Heat capacity at 300 K: theory against experiment

zinc-blende InAs: calculated: DFT-PBE 47.96 J/(K mol InAs); DFT-PBEsol 47.7 J/(K mol InAs); r2SCAN+rVV10 47.6 J/(K mol InAs) | lab: 47.6 J/(mol K) (heat capacity, zincblende, single crystal, 298 K); 47.78 J/(mol K) (heat capacity, cubic); 48 J/(mol K) (heat capacity, 298 K); 47.4 J/(mol K) (heat capacity, zincblende)
bromellite (BeO): calculated: DFT (r2SCAN) 25.76 J/(K mol BeO); DFT-PBE 26.32 J/(K mol BeO); DFT-PBEsol 25.88 J/(K mol BeO) | lab: 25.76 J/(mol K) (heat capacity, 300 K); 26.26 J/(mol K) (heat capacity)
antifluorite K2O: calculated: PET-OMAD-S (machine-learned potential) 76.11 J/(K mol K2O); DFT-PBE 74.79 J/(K mol K2O); DFT-PBEsol 74.07 J/(K mol K2O) | lab: 77.4 J/(mol K) (heat capacity, 298.15 K); 74.42 J/(mol K) (heat capacity, 298 K); 72 J/(mol K) (heat capacity, 298 K)
C49 HfSi2 (Cmcm): calculated: DFT (r2SCAN) 67.2 J/(K mol HfSi2); DFT-PBEsol 67.02 J/(K mol HfSi2); PET-OMAD-S (machine-learned potential) 66.93 J/(K mol HfSi2) | lab: 66.53 J/(mol K) (heat capacity, 298.15 K)
cubic SrF2: calculated: DFT (r2SCAN) 69.24 J/(K mol SrF2); DFT (LDA) 68.64 J/(K mol SrF2); DFT-PBEsol 69.78 J/(K mol SrF2) | lab: 69.9 J/(mol K) (heat capacity, 295 K); 69.84 J/(mol K) (heat capacity, fluorite, 298 K); 69.99 J/(mol K) (heat capacity, 298.15 K, evaluated compilation)
arsenopyrite FeAsS: calculated: PET-OMAD-S (machine-learned potential) 64.44 J/(K mol FeAsS); DFT-PBEsol 63.78 J/(K mol FeAsS); DFT (r2SCAN) 64.11 J/(K mol FeAsS) | lab: 70.17 J/(mol K) (heat capacity, arsenopyrite, 273 to 373 K, mean over 0-100 C)
hexagonal Ti5Si3: calculated: DFT (r2SCAN) 177.6 J/(K mol Ti5Si3); a learned potential, quasi-harmonic to first order, at constant pressure, without any electrons' part, on a structure that the potential relaxed and DFT didn't 174.4 J/(K mol Ti5Si3) | lab: 187 J/(mol K) (heat capacity, 298.15 K)
Mg2SiO4 (Pnma): calculated: a learned potential, quasi-harmonic to first order, at constant pressure, without any electrons' part, on a structure that the potential relaxed and DFT didn't 117.6 J/(K mol Mg2SiO4) | lab: 118.5 J/(mol K) (heat capacity, 298.15 K, evaluated table of thermochemical data); 118 J/(mol K) (heat capacity, forsterite, 298 K)
AlB2-type UB2: calculated: r2SCAN, quasi-harmonic to first order, at constant pressure, with the electrons' part, if any 52.8 J/(K mol UB2) | lab: 55.77 J/(mol K) (heat capacity, 298 K)
rock-salt KI: calculated: DFT (LDA) 51.4 J/(K mol KI); DFT-PBE 52.6 J/(K mol KI); DFT-PBEsol 52.12 J/(K mol KI) | lab: 52.93 J/(mol K) (heat capacity, 298 K); 53 J/(mol K) (heat capacity, 298 K); 52.8 J/(mol K) (heat capacity, 300 K); 52.82 J/(mol K) (heat capacity, rock salt, 298 K)
orthorhombic Sb2Se3 (Pnma): calculated: r2SCAN+rVV10 122 J/(K mol Sb2Se3) | lab: 124.9 J/(mol K) (heat capacity, 298.15 K); 127 J/(mol K) (heat capacity, 298 K); 29.871 cal/(mol K) (heat capacity, 298 K)
IrO2 (P42/mnm): calculated: PET-OMAD-S (machine-learned potential) 51.9 J/(K mol IrO2); DFT (r2SCAN) 53.1 J/(K mol IrO2); DFT-PBEsol 52.68 J/(K mol IrO2) | lab: 57.3 J/(mol K) (heat capacity, 298 K); 57.32 J/(mol K) (heat capacity, 298 K)